## As2O5 (P212121, Z = 4, diffraction)
Experimental results
volume of the unit cell: 338 Å³, or 12.07 Å³ per atom

## BaY2Te4 (Pnma, Z = 4, single crystal, 153 K, single-crystal X-ray diffraction)
Experimental results
volume of the unit cell: 978.6 Å³, or 34.95 Å³ per atom

## Ba3Zr2S7 (n=2 Ruddlesden-Popper, with octahedral rotation, P42/mnm, Z = 4, single crystal, single-crystal X-ray diffraction)
Experimental results
volume of the unit cell: 1275 Å³, or 26.56 Å³ per atom

## C8H16Au2N8Pt (P-1, Z = 1, 90 K, diffraction)
Experimental results
volume of the unit cell: 378.5 Å³, or 10.82 Å³ per atom

## CdGeAs2 (I-42d, 16 atoms per cell)
Experimental results
volume of the unit cell: 395.9 Å³, or 24.74 Å³ per atom

## K2O (Fm-3m, 12 atoms per cell, diffraction)
Experimental results
volume of the unit cell: 266.6 Å³, or 22.22 Å³ per atom

## ReB3 (hexagonal, puckered boron layers linked by B2 dumbbells, P-6m2, Z = 1, 300 K, synchrotron powder XRD)
Experimental results
volume of the unit cell: 33.76 Å³, or 8.44 Å³ per atom

## CeNi4Sn2 (I-4c2, Z = 4, diffraction)
Experimental results
volume of the unit cell: 473 Å³, or 16.89 Å³ per atom

## Li8SnO6 (R-3, hexagonal axes, Z = 3, diffraction)
Experimental results
volume of the unit cell: 394.7 Å³, or 8.77 Å³ per atom

## Si3Mo5 (I4/mcm, Z = 4, diffraction)
Experimental results
volume of the unit cell: 453.5 Å³, or 14.17 Å³ per atom

## TlPd3 (I4/mmm, Z = 2, diffraction)
Experimental results
volume of the unit cell: 128.9 Å³, or 16.11 Å³ per atom

## NiAs (NiAs type, P63/mmc, Z = 2)
Experimental results
volume of the unit cell: 57.11 Å³, or 14.28 Å³ per atom

## RhSi (B20, P213, 8 atoms per cell)
Experimental results
volume of the unit cell: 102 Å³, or 12.75 Å³ per atom

## Na4Ni7P6O24 (Cm, Z = 2, diffraction)
Experimental results
volume of the unit cell: 912.4 Å³, or 11.13 Å³ per atom

## Y2Ir2O7 (Fd-3m, Z = 8, 295 K, powder X-ray diffraction)
Experimental results
volume of the unit cell: 1052 Å³, or 11.95 Å³ per atom

## Cu2MnIn (Cu2MnAl type, Fm-3m, Z = 4)
Experimental results
volume of the unit cell: 236.8 Å³, or 14.80 Å³ per atom